wurtz-stannite SnCdAg₂S₄, for T = 300 K by r2SCAN+rVV10 -> κ_lat 0.66 W/(m·K), lattice thermal conductivity without isotope scattering 0.66 W/(m·K), lattice thermal conductivity at a crystallite size of 100 nm 0.55 W/(m·K), phonon thermal diffusivity 0.41 mm²/s, isochoric heat capacity per unit volume 1.59 MJ/(m³ K), anharmonic linewidth/frequency (heat-capacity-weighted, %) 4.4
Y₂GeNbN₅ (Cmc2₁, no. 36), holes by HSE06 with spin–orbit coupling -> thermopower at 300 K for a doping level of 1e+18 cm⁻³ 474 uV/K, thermopower at 300 K for a doping level of 1e+19 cm⁻³ 280 uV/K, thermopower at 300 K for a doping level of 1e+20 cm⁻³ 115 uV/K, thermopower at 300 K for a doping level of 1e+21 cm⁻³ 48 uV/K
FeRuSc₂ (P4/mmm, no. 123) by r²SCAN (remark: doubtful) -> min. optical phonon freq. at Γ (imag. as negative) 117.8 cm-1
(001)-oriented GaCoTh surface (P4/nmm, no. 129) by r²SCAN -> WF 2.52 eV
Ni₇B₃ (P6₃mc, no. 186) by r²SCAN -> incompressibility 244 GPa
film of CoTi on a-Al₂O₃ by r²SCAN (remark: a learned potential made the glass) -> workfunction of the detached gate metal 3.50 eV, W_sep (unrelaxed) 2.91 J/m2
OsAgKBr₆ (P312, no. 149) by r2SCAN+rVV10 -> cell volume per atom 31.6 Å3/atom
Ti6RhGa (Amm2) by r²SCAN (remark: metallic, and in good metals electrons carry most of the heat) -> ratio of bulk modulus to shear modulus 3.28, longitudinal acoustic velocity 5.57 km/s, shear wave velocity 2.59 km/s, Debye velocity 2.92 km/s, Debye temperature 343 K, κ_min 0.93 W/(m·K)
SnGe₅C₂ (R3m, no. 160), +0.75% isotropic strain within the (0001) plane by PET-OMAD-S (machine-learned potential) -> min. optical phonon freq. at Γ (imag. as negative) 45.05 cm-1
PtRu2O6 (P-3m1) by r²SCAN -> average Pt Bader charge 1.68 e, average Ru Bader charge 1.80 e, average O Bader charge -0.88 e
HgRh₂Ca₂ (Immm, no. 71), keeping the Ca₂Rh₂Zn lattice by r²SCAN (remark: without LO-TO splitting) -> top zone-centre optical mode 247 cm-1
NpNa₂GeO₆ (P4₂/m, no. 84) by HSE06 -> calculated band gap 4.01 eV
Ba2VO3H (Immm), at 6 GPa by HSE06 (remark: doubtful: the result may have an error that comes from the set-up or the analysis) -> largest single-site spin moment (m_max) 1.507 μB
MgPt5 (Cmmm), +1.5% uniaxial strain along [100] by HSE06 -> min. optical phonon freq. at Γ (imag. as negative) 88.73 cm-1
gallium nitride (GaN), nearest-neighbor B_Ga–Mn_Ga pair by r²SCAN -> pair binding energy for (B_Ga-Mn_Ga) (q = +2) from B_Ga (q = 0) + Mn_Ga (q = +2) (energy released on pairing) 0.37 eV, pair binding energy for (B_Ga-Mn_Ga) (q = +1) from B_Ga (q = 0) + Mn_Ga (q = +1) (energy released on pairing) 0.20 eV, pair binding energy for (B_Ga-Mn_Ga) (q = 0) from B_Ga (q = 0) + Mn_Ga (q = 0) (energy released on pairing) 0.21 eV, pair binding energy for (B_Ga-Mn_Ga) (q = -1) from B_Ga (q = 0) + Mn_Ga (q = -1) (energy released on pairing) 0.16 eV
C₁₂H₈CdN₈ (C2/c, no. 15) by HSE06 -> calculated band gap 3.32 eV
Sc3Pt4In (Pmma), (110) surface by r²SCAN -> surface energy per unit area 1.36 J/m2
1T-niobium ditelluride, ε = +2.25% along [112̄0], all other strain components zero by r2SCAN+D3(BJ) (remark: without LO-TO splitting) -> top zone-centre optical mode 259 cm-1 [measured: unstrained NbTe2 (monoclinic distorted 1T, C2/m): highest zone-centre phonon = 254.1 cm⁻¹ (Raman spectroscopy)]
Ge₁₅P₁₅Se₃₅Te₃₅ glass by r2SCAN+rVV10 (remark: a learned potential made the glass) -> average Born dynamical charge of germanium 2.39 e, average Born dynamical charge of phosphorus 0.59 e, average Born dynamical charge of selenium -1.23 e, average Born dynamical charge of tellurium -0.11 e
CrCs₂I₄ (I4/mmm, no. 139) by r2SCAN+U+rVV10 -> minimum chromium–iodine bond distance d_min 2.83 angstrom, minimum cesium–iodine bond distance d_min 3.80 angstrom
LaRhAl4 (Cmcm) by r²SCAN -> cell volume per atom 19.3 Å3/atom
ScMg14Zn (P4/mmm) by r²SCAN -> Sc 3d orbital occupancy per atom 2.3, Sc 3d-band center vs. EF (occupied states) -1.05 eV, Zn 3d orbital occupancy per atom 10, Zn 3d-band center vs. EF (occupied states) -7.52 eV
PbCl2-type BaBrCl (Pnma) by r2SCAN+rVV10 -> incompressibility 22 GPa
Ba3TeSe2 (P-3m1) by r2SCAN+rVV10 -> Ba 5p orbital occupancy per atom 6.0, barium 5p band centre (filled states only, valence band top at zero) -12.34 eV, Te 5s orbital occupancy per atom 1.8, tellurium 5s band centre (filled states only, valence band top at zero) -9.10 eV, Te 5p orbital occupancy per atom 5.4, tellurium 5p band centre (filled states only, valence band top at zero) -0.79 eV